Simulation summary

Formula  Space group  System  Functional  Average volume per atom [Å^3/atom]  measured
Ba₃B₂Ti₃O₁₂  #189  biaxially strained by +0.8% in the (0001) plane  PET-OMat-S+D3(BJ) (machine-learned potential)  13  unstrained Ba3B2Ti3O12 (P-62m): volume = 13.03 Å³/atom (diffraction)
YAg₆F₁₂  #148  -  DFT (r2SCAN)  15  -
Cd₂SiS₄  #121  -  r2SCAN+rVV10  24  -
β-lithium gallium oxide  -  -  DFT (r2SCAN)  11  volume = 10.75 Å³/atom (diffraction)
AlBP₂  #156  -  PBEsol+D3(BJ)  15  -
delafossite CuAlO2  R-3m  +1% biaxial strain in the (10-10) plane  DFT (PBEsol)  10  unstrained CuAlO2 (R-3m): volume = 10.04 Å³/atom (diffraction)
Co₂AlSi  #225  -  DFT (r2SCAN)  11  -
SF₄ (sulphur tetrafluoride)  #43  -  r2SCAN+rVV10  14  -
FeHfBr₆  #15  -  r2SCAN+U+rVV10  29  -
Tl2VHCl6  P21/c  -  r2SCAN+U+rVV10  26  -
InAl₄N₂As₃  #160  -  hybrid DFT (HSE06)  18  -
Ge3Pb2C3  Fmm2  -  DFT-LDA  16  -
CsNaBa₂I₆  #146  -  r2SCAN+rVV10  51  -
Ag₂Cd₂I₃Cl₃  #8  -  PBEsol+D3(BJ)  27  -
moissanite-6H (carborundum)  -  pressurized to 5 GPa  GFN1-xTB (tight binding)  11  SiC (6-layer polytype, P63mc) at ambient pressure: volume = 10.36 Å³/atom (diffraction)
HfTaMo₁₄  #65  -  DFT (r2SCAN)  16  -
ZrOSe  #198  -  DFT (r2SCAN)  17  -
Sc₇CBr₁₂  #146  -  r2SCAN+rVV10  25  -
Rh₃S₈  #14  -  DFT (r2SCAN)  17  -
MnGeBr₄  #12  -  r2SCAN+U+rVV10  28  -
KLiSb2Se4  Cmcm  -  r2SCAN+rVV10  26  -
ZnH2Cl2  P42/mmc  -  r2SCAN+rVV10  18  -
ReSnTeS₂Se  #8  biaxially strained by -1.5% in the (010) plane  PET-OMAD-S (machine-learned potential)  23  -
SrAgO₂  #123  -  r2SCAN-L  15  -